Simulation summary

tetragonal InCu$_2$La$_5$ (space group #140)
functional: r2SCAN meta-GGA
formation energy: -0.24 eV per atom

tetragonal ordered GaSb$_{0.75}$As$_{0.25}$ (space group #121)
functional: r2SCAN + spin-orbit coupling
remark: The undoped crystal's own electrons and holes change the coefficient by 10 μV/K or more up to 10¹⁸ per cm³ at 600 K and up to 10¹⁹ at 900 K, and the second set's often at heavier doping and lower temperature too. Those values, of which some even have their sign reversed, hang on the gap, and on giving electrons and holes the same relaxation time. r2SCAN usually makes a gap too narrow. HSE06 gives these bands a gap of 0.73 eV
undoped Seebeck coefficient (a, 300 K): -419 μV/K
undoped Seebeck coefficient (a, 600 K): -214 μV/K
undoped Seebeck coefficient (a, 900 K): -161 μV/K
undoped Seebeck coefficient (c, 300 K): -411 μV/K
undoped Seebeck coefficient (c, 600 K): -190 μV/K
undoped Seebeck coefficient (c, 900 K): -128 μV/K

tetragonal Rh$_5$Cr (space group #123), uniaxial strain ∥ [100]: +2.4%
functional: PET-OMat-S (machine-learned potential)
energy relative to the unstrained cell: 8.655 meV/atom
uniaxial stress, positive in tension: 8.176 GPa

monoclinic CuYSe$_2$ (space group #12)
functional: r2SCAN meta-GGA
electron mass (at 3° from c): 0.51 m_e
electron mass (along b): 0.91 m_e
electron mass (at 3° from the normal to the bc plane): 10 m_e

monoclinic CrBiO$_4$Cl (space group #12)
functional: r2SCAN meta-GGA
volume: 17.2 Å³ per atom

chalcopyrite AgAlS2 (space group I-42d), Al on S's site
functional: r2SCAN with HSE06 band edges
remark: further charges may be stable
transition level above valence band (0/-1): 2.29 eV
transition level below conduction band (0/-1): 0.86 eV

tetragonal ordered Sn$_{0.2}$Ge$_{0.8}$Se$_{0.6}$Te$_{0.4}$ (space group #107), under biaxial strain of +2% in the (110) plane, other dimensions fixed
functional: r2SCAN meta-GGA
mean distance to the nearest neighbour: 2.681 Å
shortest distance from Ge to its first shell of neighbours: 2.539 Å
longest distance from Ge to its first shell of neighbours: 3.493 Å

trigonal TaBa$_3$Li$_2$O$_6$ (space group #164)
functional: r2SCAN meta-GGA
net magnetic moment: 0.07 μB per atom

triclinic U$_3$O$_{10}$H$_2$ (space group #2)
functional: r2SCAN meta-GGA
bulk over shear modulus: 2.19
longitudinal sound speed: 3.75 km/s
transverse sound speed: 2.00 km/s
mean sound speed: 2.23 km/s
Debye temperature: 273 K
minimum lattice thermal conductivity: 0.73 W/(m K)

trigonal ordered Mg$_{0.5}$Hg$_{0.5}$Se (space group #156)
functional: HSE06 + spin-orbit coupling
undoped Seebeck coefficient with scattering by density of states (600 K): -867 μV/K
undoped Seebeck coefficient with scattering by density of states (900 K): -576 μV/K

MgPd14Bi (space group P4/mmm)
functional: r2SCAN meta-GGA
states at Fermi level with spin-orbit coupling: 1.09 per eV per atom

monoclinic WCoCa$_2$O$_6$ (space group #14), antiferromagnetic order between adjacent (001) planes
functional: DFT (PBEsol)
volume: 11.4 Å³ per atom
experimental value: WCoCa2O6 (P21/c): volume 11.67 Å³/atom (diffraction)

Ca2IrPd3As4 (space group P-4m2)
functional: r2SCAN meta-GGA
reflectance (450 nm): 32 %
reflectance (550 nm): 49 %
reflectance (633 nm): 62 %
reflectance (650 nm): 63 %

triclinic SrSc$_2$Se$_4$O$_{12}$ (space group #2), native O interstitial, growth conditions giving the lowest defect formation energy
functional: r2SCAN with HSE06 band edges
remark: further charges may be stable
formation energy with Fermi level in mid gap: 1.31 eV

CaAgSeCl (space group R-3m), +3% biaxial strain in the (0001) plane, other dimensions held
functional: r2SCAN+D3(BJ)
lowest optical phonon at the zone centre (negative if imaginary): 40.65 cm⁻¹

orthorhombic Au$_2$Sb (space group #63)
functional: r2SCAN meta-GGA
width of hyperbolic range: 0.00 eV
mean interband ε2 from 800 to 2500 nm: 65

monoclinic Pm$_2$LaCs$_3$Te$_6$ (space group #12)
functional: r2SCAN+rVV10
mean electron effective mass: 0.50 electron masses

monoclinic CoP$_2$ (space group #14)
functional: r2SCAN meta-GGA
mean Bader basin volume (Co): 9.8 Å³
mean Bader basin volume (P): 14.5 Å³

rhombohedral Ni$_4$SrO$_8$ (space group #166)
functional: MACE-MPA-0 (machine-learned potential)
remark: doubtful: the cell is unstable against strain in DFT
shear modulus (Hill average): 54.92 GPa
Young's modulus (Hill average): 145.1 GPa
elastic constant C11: 236.7 GPa
elastic constant C12: 118.4 GPa
elastic constant C13: 62.64 GPa
elastic constant C33: 254.4 GPa

rhombohedral ordered In$_{0.2}$Ga$_{0.8}$P$_{0.8}$Sb$_{0.2}$ (space group #160), +2.25% [11-20]/[1-100] shear strain
functional: PET-MAD-S 1.6 (machine-learned potential)
energy relative to the unstrained cell: 1.514 meV/atom
shear stress: 0.943 GPa

monoclinic FeSO$_4$·4H$_2$O (space group #14)
functional: r2SCAN+U+rVV10
electrons per atom (filled shells, Fe 3d): 6.2
band centre from the valence band top (filled shells, Fe 3d): -3.05 eV
electrons per atom (filled shells, H 1s): 0.4
band centre from the valence band top (filled shells, H 1s): -8.83 eV
electrons per atom (filled shells, S 3p): 1.2
band centre from the valence band top (filled shells, S 3p): -7.96 eV

trigonal ordered Mg$_{0.2}$Zn$_{0.8}$O (space group #156), missing O atom, Wyck. 1b, frac. coords. 1/3 2/3 0.82
functional: r2SCAN with HSE06 band edges
remark: further charges may be stable
transition level above valence band (+2/0): 1.54 eV
transition level below conduction band (+2/0): 1.18 eV

tetragonal CH$_3$NdO$_7$S (space group #78)
functional: r2SCAN+rVV10
remark: 4f levels left out
energy above hull: 34 meV/atom
density: 3.68 g/cm³

Rb2SnI2Br4 (space group I4/m)
functional: r2SCAN+rVV10
energy above hull: 9 meV/atom
cohesive energy: 2.81 eV/atom
density: 4.41 g/cm³
formation energy with spin-orbit coupling: -1.257 eV/atom